Calculated properties

HSE gives half-Heusler HfIrAs (F-43m) a theoretical smallest direct gap of 0.384 eV and a hole mass (harmonic mean over directions) of 0.152 m_e.
r²SCAN+D3(BJ) predicts that a 2D sheet of Bi2 Sb1 Sc1 Te6 (No. 6) (2 layers) has a theoretical smallest direct gap of 0.977 eV.
HSE gives beta-diboron trioxide(0 1 0) surface (No. 36) (4.6 Å film) a theoretical smallest direct gap of 8.304 eV.
PBEsol+U predicts that SrTiO3 (R-3) has a theoretical smallest direct gap of 4.163 eV. Experiment gives SrTiO3 (cubic perovskite, Pm-3m) a smallest direct gap of 3.77 eV (single crystal, 300 K, spectroscopic ellipsometry).
r²SCAN predicts that Ag1 Ba1 Bi1 Sr1 (No. 216) (+4.5% biaxial strain in the (111) plane) has a theoretical smallest direct gap of 0.573 eV.
GW (G₀W₀@r²SCAN) gives K4 Ni1 Pd1 Se4 (No. 12) (on the lattice of K4NiPdTe4) a theoretical smallest direct gap of 1.339 eV.
B3PW91 gives MgCd3Te4 (P3m1) (on the lattice of MgZn3Te4) a theoretical smallest direct gap of 2.629 eV.
HSE predicts that Al2 As4 Be1 Si1 (No. 121) has a theoretical smallest direct gap of 1.837 eV.
HSE predicts that Nb1 Pt1 Tl1 (No. 216) has a theoretical smallest direct gap of 1.115 eV and a hole mass (harmonic mean over directions) of 0.229 m_e.
rev-vdW-DF2 predicts that a sheet of Ag2BrI (two layers, turned 180°, I over Ag) has a theoretical smallest direct gap of 1.169 eV.
GLLB-SC predicts that As3 B7 Sb4 (No. 146) (-3.6% biaxial strain in the (0001) plane, other dimensions held) has a theoretical smallest direct gap of 2.034 eV.
GW (G₀W₀@PBEsol) gives 6H-plumbous iodide a theoretical smallest direct gap of 3.096 eV. In experiments on PbI2 (P-3m1), the band gap is 2.6 eV (300 K).